Simulation summary

r2SCAN+rVV10 predicts that PtGa$_{2}$Br$_{8}$ (C2/m) has a nearest neighbours (Ga–Br) of 2.27 Å and a nearest neighbours (Pt–Br) of 2.44 Å.
r2SCAN+U gives Na$_{2}$CrF$_{4}$ (P2$_{1}$/c) an effective density of valence states at 300 K of 6.9e+20 per cm³ and a distance to the next valence band of its spin of 0.00 eV.
r2SCAN+rVV10 predicts that Sr$_{4}$AsS$_{2}$Cl (I4/mmm) has a mean electron effective mass of 0.41 electron masses.
DFT-HSE06 predicts that chalcopyrite magnesium silicon nitride (I$\bar{4}$2d) (+1.5% uniaxial strain along [110]) has a calculated band gap of 4.82 eV. In the lab, unstrained MgSiN2 (wurtzite-type superstructure, orthorhombic, Pna21) shows a band gap of 5.6 eV (powder, X-ray absorption and emission spectroscopy).
r2SCAN+rVV10 predicts that Gd$_{2}$PbAt$_{2}$ (P$\bar{3}$m1) has an exfoliation energy of 14.0 meV/Å², an exfoliation energy of 48 meV/atom and an exfoliation energy from a better stacking of 14.4 meV/Å².
r2SCAN+U predicts that LiCo$_{2}$TeO$_{6}$ (P1) has an energy above hull of 87 meV/atom, a density of 5.49 g/cm³ and a formation energy with spin-orbit coupling of -1.371 eV/atom.
DFT-r2SCAN predicts that a neutral oxygen vacancy defect (Vac$_\text{O}$) in TiSi$_{2}$O$_{6}$ (Pbca) (site 8c at 0.17 0.23 0.71, O-rich) has a formation energy of 5.46 eV.
r2SCAN+U predicts that MgNiPt$_{2}$O$_{6}$ (Cmmm) (at 600 K) has a frequency below which heat is carried (50%) of 73 cm-1 and a frequency below which heat is carried (90%) of 217 cm-1.
DFT-r2SCAN predicts that TaNb$_{6}$Sb (Pm$\bar{3}$) has a permittivity at 633 nm (ε1) of -4.2 and a permittivity at 633 nm (ε2) of 28.
DFT-r2SCAN predicts that Cs$_{3}$CaCd$_{2}$F$_{9}$ (P$\bar{3}$m1) has a mean Bader basin volume (Cs) of 31.9 Å³, a mean Bader basin volume (Ca) of 11.4 Å³, a mean Bader basin volume (Cd) of 14.0 Å³ and a mean Bader basin volume (F) of 15.1 Å³.
DFT-HSE06 predicts that MgAlGaSe$_{4}$ (P222) (3 + 3 superlattice) (remark: doubtful) has a hole mass (harmonic mean over directions) of 0.905 m_e.
r2SCAN+rVV10 predicts that the (111) surface of vacancy-ordered double perovskite Cs2PtCl6 (Fm-3m) (ending in Cs over 3 Cl, from the bulk band edges) has a surface electron affinity of 4.56 eV.
DFT-r2SCAN gives Nb$_{5}$Ru$_{6}$In (P2/m) a reflectance (450 nm) of 60 %, a reflectance (550 nm) of 59 %, a reflectance (633 nm) of 57 % and a reflectance (650 nm) of 57 %.
r2SCAN+rVV10 predicts that Li$_{3}$CeY$_{2}$Te$_{6}$ (C2/m) has an energy above hull of 7 meV/atom, a cohesive energy of 4.27 eV/atom, a density of 5.23 g/cm³ and a formation energy with spin-orbit coupling of -1.516 eV/atom.
DFT-r2SCAN predicts that TmAgPb (P$\bar{6}$2m) has an interband ε2 (0.5 eV) of 22, an interband ε2 (0.75 eV) of 18, an interband ε2 (1 eV) of 21, an interband ε2 (1.25 eV) of 27, an interband ε2 (1.5 eV) of 27 and an interband ε2 (2 eV) of 21.
DFT-r2SCAN gives Hf$_{3}$CoGa$_{3}$ (C2/m) a net magnetic moment of 0.00 μB per atom.
DFT-PBEsol gives PtAl$_{3}$InGa (I2$_{1}$2$_{1}$2$_{1}$) a bulk modulus of 92 GPa.
DFT-PBEsol predicts that neutral interstitial oxygen (O$_\text{i}$) in Ru$_{3}$Te$_{8}$ (R$\bar{3}$) (33-atom cell, Ru-rich) has a formation energy of -0.85 eV.
r2SCAN+U+rVV10 gives C4H4Mn3O10P2 (P-1) an elastic constant (C11) of 112 GPa, an elastic constant (C12) of 34.4 GPa, an elastic constant (C13) of 54.6 GPa, an elastic constant (C22) of 55.3 GPa, an elastic constant (C23) of 33.6 GPa and an elastic constant (C33) of 103 GPa.
PBEsol+DMFT gives a tin substitutional on zirconium (Sn$_\text{Zr}$) in CrTi$_{2}$ZrN$_{4}$ (P4/mmm) (1 in 4) a largest lasting moment of a d shell in the paramagnet of 2.647 μB and a largest instantaneous moment of a d shell of 3.027 μB.
DFT-r2SCAN gives PtAu6Zn10 (P-31m) an absorption of a small sphere in water (400 to 700 nm) of 15 μm²/μm³ and an absorption of a small sphere in water (700 to 1350 nm) of 2.4 μm²/μm³.
DFT-PBEsol predicts that HfTi$_{3}$Cu$_{2}$ (P4mm) has a lowest optical phonon at the zone centre (negative if imaginary) of 88.35 cm⁻¹, a resistivity from phonons at 300 K (in the basal plane) of 32.31 μΩ cm, a resistivity from phonons at 300 K (along c) of 42.84 μΩ cm, an electron-phonon coupling constant λ of 0.314 and an electrons' mean free path at 300 K of 5.818 nm.
HSE06 + SOC predicts that a GaAs$_{0.5625}$P$_{0.4375}$/In$_{0.5625}$Al$_{0.4375}$As$_{0.0625}$P$_{0.9375}$ heterostructure, coherently strained to (001)-oriented AlAs has an electron barrier from the first layer into the second of 0.011 eV, a hole barrier from the first layer into the second of 0.537 eV, a calculated first layer's gap of 1.633 eV and a calculated second layer's gap of 2.181 eV.
DFT-r2SCAN predicts that Co$_{3}$ZnIn$_{2}$ (P4/mmm) has a permittivity at 633 nm (ε1) of 3.4 and a permittivity at 633 nm (ε2) of 19.